formula & space group & expt. & method & volume by the RPA [Å³ per atom] \\
\hline
orthorhombic Na$_{2}$SiO$_{3}$ & Cmc2$_{1}$, no. 36 & volume = 12.58 Å³/atom (diffraction) & the RPA on the volume (on PBEsol's orbitals) & 12.86 \\
orthorhombic Rb$_{2}$SiAs$_{2}$ & Ibam, no. 72 & - & the RPA on the volume (on PBEsol's orbitals) & 31.97 \\
tetragonal PaNa$_{3}$F$_{8}$ & I4/mmm, no. 139 & volume = 13.79 Å³/atom (diffraction) & the RPA on the volume (on PBEsol's orbitals) & 13.35 \\
anti-Ruddlesden–Popper Ba$_{4}$As$_{2}$O & - & - & the RPA on the volume (on PBEsol's orbitals) & 32.69 \\
orthorhombic BeO$_{2}$H$_{2}$ & P2$_{1}$2$_{1}$2$_{1}$, no. 19 & volume = 7.39 Å³/atom (245 K, diffraction) & the RPA on the volume (on PBEsol's orbitals) & 7.44 \\
Mg3HgSe4 & P-43m & - & the RPA on the volume (on PBEsol's orbitals) & 26.74 \\